Calculated properties

LiPbSeI (R3m) | PET-MAD-S 1.6 (machine-learned potential) (remark: without LO-TO splitting) | top zone-centre optical mode 221 cm⁻¹
Hf2ScN (P63/mmc), +2.4% uniaxial strain along [11-20], other dimensions held | r2SCAN (remark: without LO-TO splitting) | top zone-centre optical mode 478 cm⁻¹
Cd2Zn2STe2Se (Pm) | Stillinger-Weber (force field) (remark: without LO-TO splitting) | top zone-centre optical mode 400 cm⁻¹
Zn₄P₆N₁₂Se (I4̄3m) | r2SCAN (remark: without LO-TO splitting) | top zone-centre optical mode 1140 cm⁻¹
Mg₂CrSbO₆ (P2₁/m) | r2SCAN+U (remark: has imaginary modes; without LO-TO splitting) | top zone-centre optical mode 751 cm⁻¹
MgZnTe2O8 (P2) | CHGNet 0.3.0 (machine-learned potential) (remark: without LO-TO splitting) | top zone-centre optical mode 696 cm⁻¹
TiAuZnSi (Pmmm) | PET-OMAD-S (machine-learned potential) (remark: without LO-TO splitting) | top zone-centre optical mode 332 cm⁻¹
Ta₄Pt₅Pd (P4/mmm) | PBEsol (remark: without LO-TO splitting) | top zone-centre optical mode 192 cm⁻¹
N (P1̄) | BEEF-vdW (remark: without LO-TO splitting) | top zone-centre optical mode 2429 cm⁻¹; vs experiment: N2 (Pa-3): highest zone-centre phonon = 2328 cm⁻¹ (Raman)
orthorhombic BaTiO₃, under +3.38% shear between [100] and [001] | PBEsol (remark: without LO-TO splitting) | top zone-centre optical mode 535 cm⁻¹; vs experiment: unstrained BaTiO3 (Amm2): highest zone-centre phonon = 532 cm⁻¹ (Raman scattering)
SiBiTe₃ (R3̄) | rVV10 (remark: without LO-TO splitting) | top zone-centre optical mode 463 cm⁻¹
Zr₃N₄ (C2/m) | PET-OMAD-S (machine-learned potential) (remark: without LO-TO splitting) | top zone-centre optical mode 732 cm⁻¹
Mg2Cd3Se3Te2 (R3m), -1.2% uniaxial strain along [0001] | HSE06 (remark: without LO-TO splitting) | top zone-centre optical mode 317 cm⁻¹
BaSnTeO6 (P-6c2) | PBEsol (remark: without LO-TO splitting) | top zone-centre optical mode 668 cm⁻¹
Cu₃In (Pm3̄m), at the lattice parameters of Ag₃In | HSEsol (remark: without LO-TO splitting) | top zone-centre optical mode 99 cm⁻¹
ZrWSi (Ima2) | PBEsol (remark: without LO-TO splitting) | top zone-centre optical mode 426 cm⁻¹